Calculations on the HfTl/a-Al2O3 interface with r2SCAN (remark: a learned potential made the glass) yield an electrode work function (WF) after interface cleavage of 3.79 eV and an ideal work of separation with unrelaxed surfaces of 0.879 J/m².
Calculations on CrScAsO6 (P4_2nm) with r2SCAN+U yield a pressure derivative of the band gap of 17.7 meV/GPa, a calculated volume deformation potential of the band gap aV of -3.95 eV, a calculated dE_g^dir/d ln V of -3.96 eV, a log-log slope of magnetic moment versus volume of 0.98 and a bulk modulus of elasticity of 224 GPa.
Calculations on 54R-zinc(II) sulfide with r2SCAN yield a CBM effective mass of 0.22 m₀. As measured, ZnS (phase not stated) has an electron mass of 0.28 m_e (at Γ).
With r2SCAN, we obtain for IrMgTb4 (F-43m) a formation energy of -0.48 eV/atom.
With r2SCAN shifted to the HSE06 gap, we obtain for PtZnF5 (C2/c) a calculated absorption threshold measured from the band-gap energy of 0.00 eV, a direct absorption edge (α = 10 μm⁻¹) of 2.90 eV, an α_direct at λ = 589 nm of 0.00 per μm and an ideal solar cell efficiency η (thickness L = 0.5 μm, direct absorption) of 5.8 %.
With r2SCAN, we obtain for NiCoIn2Sb2 (R3m) (+0.5% biaxial strain in the (10-10) plane) (remark: without LO-TO splitting) a maximum zone-center phonon frequency (no LO-TO splitting) of 192 cm⁻¹.
With DD-RSH-CAM, we obtain for a N atom occupying an O lattice site (N_O) in neodymium gallium borate (R32) (site 9e at 0.59 0 0.5) (remark: 4f levels left out) an acceptor level (0/−1) above Ev of 3.76 eV and an acceptor level (0/−1) below Ec of 4.77 eV.
Calculations on Mn2TiO6 (P-31m) with PBEsol+SOC (remark: not the ground state) yield a magnetic moment per atom of 0.67 μ_B/atom.
Calculations on InAuPtTe3 (Cmcm) with r2SCAN+rVV10 yield a dNN(Pt–Te) of 2.67 Å, a dNN(Au–Te) of 2.74 Å and a dNN(Au–In) of 2.79 Å.
With r2SCAN+U, we obtain for Re2CoRa4O12 (R-3m) an energy above hull (E_hull) of 0.0 meV/atom, a crystal density of 9.14 g/cm^3 and a heat of formation with spin-orbit effects included of -2.480 eV/atom.
Calculations on silver plumbite (C2/c) with r2SCAN yield a static dielectric constant of 12.0.
With r2SCAN, we obtain for the O 1s core level of rhombohedral BaBiO3 (R-3) (reference: IrO2, in space group 136) a BE relative to the VBM of 528.46 eV, a core-level shift of -1.54 eV, an initial-state contribution to the core-level shift of -2.17 eV and a relaxation contribution to the binding energy shift of 0.63 eV.
Calculations on GaPt2Si (Pmmn) with r2SCAN yield a ρ × λ (worst axis) of 14.7 ×10⁻¹⁶ Ω m².
With r2SCAN, we obtain for PtSi4C4Sn (P3m1) (+0.5% biaxial strain in the (11-20) plane) a softest optical mode frequency at q = 0 (negative if unstable) of 53.75 cm⁻¹.
Calculations on a random substitutional alloy of GaSb0.489P0.511 (F-43m) with r2SCAN+rVV10 yield a mean nearest-neighbor Ga–Sb bond distance of 2.60 Å and a mean nearest-neighbor Ga–P bond distance of 2.40 Å.
With HSE06, we obtain for Sn2YNaBr8 (P2/m) a calculated band gap Eg of 3.39 eV.
With r2SCAN+rVV10, we obtain for Li2PuBr6 (P-31m) a monolayer electron affinity of 6.38 eV, a net magnetic moment of the monolayer of 4 μB per formula unit, a layer thickness between outermost atomic planes of 3.09 Å, a strain ε of the layer when freed from the bulk of 0.2 %, a stacking period per layer in the parent crystal of 6.26 Å and a shortest interlayer contact of 3.90 Å.
Calculations on LaSr2Sb2 (P-3m1) with r2SCAN+rVV10 yield a log-log slope of magnetic moment versus volume of 0.94 and a bulk modulus of elasticity of 37.0 GPa.
Calculations on Al2Rh3Pt3 (Pmmm) (on the lattice of Pt3Cu3Al2) with r2SCAN yield a nearest-neighbor distance averaged over all atoms of 2.612 Å and an avg. NN distance at the Rh site (12 neighbors) of 2.668 Å.
Calculations on a S self-interstitial (S_i) in hexagonal gallium sesquisulfide with r2SCAN with HSE06 band edges yield a double donor level (+2/+1) above Ev of 0.42 eV, a double donor level (+2/+1) below Ec of 2.51 eV, a donor level (+1/0) above Ev of 0.72 eV, a donor level (+1/0) below Ec of 2.21 eV, a transition level (0/−2) above Ev of 2.03 eV and a transition level (0/−2) below Ec of 0.90 eV.
Calculations on PtZrS2Te2 (P3m1) with rVV10 yield a softest optical mode frequency at q = 0 (negative if unstable) of 21.27 cm⁻¹.
With r2SCAN+SOC, we obtain for ε-tantalum mononitride (P-62m) (at 6 GPa) an atomic volume of 11.1 Å³/atom. When TaN (P-62m) at ambient pressure is measured, the volume is 11.34 Å³/atom (diffraction).
Calculations on AlY3N4 (R3m) with r2SCAN yield a formation energy of -1.47 eV/atom.
With r2SCAN, we obtain for the (001) facet of ZnBa2N2 (I4/mmm) (top layer Ba, then N) a surface energy σ of 0.65 J/m².